Simulation summary

* ZrCrB2 (Amm2): DFT (r2SCAN) states at the Fermi level 0.086 per eV per atom
* monoclinic CdRb₂P₂S₆ (#14): r²SCAN+rVV10 band centre from the valence band top (filled shells, S 3p) -1.97 eV
* orthorhombic LaSeCl (#59): vdW-DF-C09 calculated band gap 2.3 eV
* beta-Ga₂O₃ (#12), complex of carbon replacing oxygen and carbon replacing oxygen (C_O–C_O): hybrid DFT (HSE06) (remark: C_O–C_O(+6) may not be converged; C_O–C_O(+4) may not be converged; the host may rearrange around C_O–C_O(+4); the host may rearrange around C_O–C_O(+6)) transition level above valence band (+6/+4) 0.62 eV, transition level below conduction band (+6/+4) 3.56 eV
* monoclinic MnP₄ (#9): DFT (r2SCAN) energy above hull 0.0 meV/atom, cohesive energy 3.70 eV/atom, density 4.10 g/cm³ [experiment: MnP4 (monoclinic 8-layer (8L), C2/c): density = 4.082 g/cm³ (298 K, X-ray density)]
* orthorhombic LaS₂ (#62), chlorine replacing sulfur (Cl_S), defect on 8d at 0.13, 0.57, 0.24, under the growth conditions where it forms most easily: r²SCAN with HSE06 band edges formation energy with Fermi level in mid gap 0.51 eV
* orthorhombic CaSe₂O₅ (#61), oxygen-site vacancy (V_O), multiplicity 8, Wyckoff letter c, fractional position 0.24, 0.13, 0.77: hybrid DFT (HSE06) transition level above valence band (+2/+1) 1.44 eV, transition level below conduction band (+2/+1) 3.46 eV, transition level above valence band (+1/0) 1.54 eV, transition level below conduction band (+1/0) 3.36 eV
* trigonal TaBiBaO₆ (#163): DFT (r2SCAN) distance to the next valence band 0.00 eV
* hexagonal MoMnN₂ (#194): DFT (r2SCAN) shear modulus 134 GPa, Young's modulus 342 GPa, Poisson ratio 0.28, density 7.45 g/cm³, hydrostatic bulk modulus 259 GPa, universal anisotropy index 0.46
* trigonal IrMgSrO₆ (#149): DFT (r2SCAN) reflectance (450 nm) 48 %, reflectance (550 nm) 47 %, reflectance (633 nm) 40 %, reflectance (650 nm) 38 %
* Li5Ni2(PO4)3 (P-1): Boltzmann equation in r²SCAN+U (remark: without scattering by spins) ratio of the best direction's lattice thermal conductivity to the worst's at 300 K by the Boltzmann equation in r2SCAN+U 1.29, lattice thermal conductivity in its worst direction at 300 K by the Boltzmann equation in r2SCAN+U 1.54 W/(m K), mean lattice thermal conductivity in r2SCAN+U at 300 K 1.73 W/(m K)
* Ra2CrTaO6 (Fm-3m): r²SCAN+U largest spin moment within a sphere 2.49 μB
* a-Ti₀.₈₆La₀.₁₄O₁.₉₃: r²SCAN+rVV10 (remark: a learned potential made the glass; this method failed its lab check; its conductivities tend to be low) Allen-Feldman thermal conductivity (100 K) 0.483 W/(m K), Allen-Feldman thermal conductivity (150 K) 0.710 W/(m K), Allen-Feldman thermal conductivity (200 K) 0.876 W/(m K), Allen-Feldman thermal conductivity (250 K) 0.994 W/(m K), Allen-Feldman thermal conductivity (400 K) 1.19 W/(m K), Allen-Feldman thermal conductivity (500 K) 1.25 W/(m K)
* hexagonal InLuO₃ (#185): DFT (r2SCAN) vibrational free energy (50 K) 59 meV/atom, vibrational free energy (100 K) 57 meV/atom, vibrational free energy (200 K) 46 meV/atom, vibrational free energy (298 K) 27 meV/atom, vibrational free energy (600 K) -68 meV/atom, vibrational free energy (1000 K) -251 meV/atom
* orthorhombic AsHS₂ (#33): r²SCAN+rVV10 electron density of states mass 3.3 m_e, effective density of conduction states at 300 K 1.5e+20 per cm³, distance to the next conduction band 0.00 eV, hole mass 2.4 m_e, hole density of states mass 6.0 m_e, effective density of valence states at 300 K 3.7e+20 per cm³
* monoclinic ordered RhGe₀.₇₅Si₀.₂₅ (#6): N12 density of states within about 0.4 eV of the Fermi level 0.458 states/eV per atom
* PKU-5 (Al4B6O15): DD-r²SCANH excess of the least direct gap over the band gap by DD-r2SCANH 0.19 eV
* monoclinic Zn₂PbRb₂Se₄ (#12): r²SCAN+rVV10 band centre from the valence band top (filled shells, Zn 3d) -6.95 eV, electrons per atom (filled shells, Se 4p) 5.1, band centre from the valence band top (filled shells, Se 4p) -2.30 eV
* monolayer In2Se3-tet stacked on monolayer WSeS: r²SCAN+rVV10 binding energy 14.7 meV/Å², spacing 3.44 Å, interface dipole -0.0146 eV
* HgPdIr2O6 (Cmmm): DFT (r2SCAN) reflectance (450 nm) 36 %, reflectance (550 nm) 38 %, reflectance (633 nm) 32 %, reflectance (650 nm) 30 %
* triclinic Co₃La₅ (#2): DFT (r2SCAN) largest spin moment within a sphere 1.41 μB
* rhombohedral IrBaF₆ (#166): DFT (r2SCAN) mean Bader basin volume (Ba) 23.0 Å³, mean Bader basin volume (Ir) 12.3 Å³, mean Bader basin volume (F) 13.7 Å³
* monoclinic Ga₄InPt (#11): DFT (r2SCAN) volume 18 Å³ per atom
* rhombohedral InSe, strained +1.5% in shear between [11̄00] and [0001]: PET-OMAD-S+D3(BJ) (machine-learned potential) (remark: without LO-TO splitting) highest zone-center phonon frequency 228 cm⁻¹ [experiment: unstrained InSe (gamma (layered), R3m): highest zone-centre phonon = 227 cm⁻¹ (Raman)]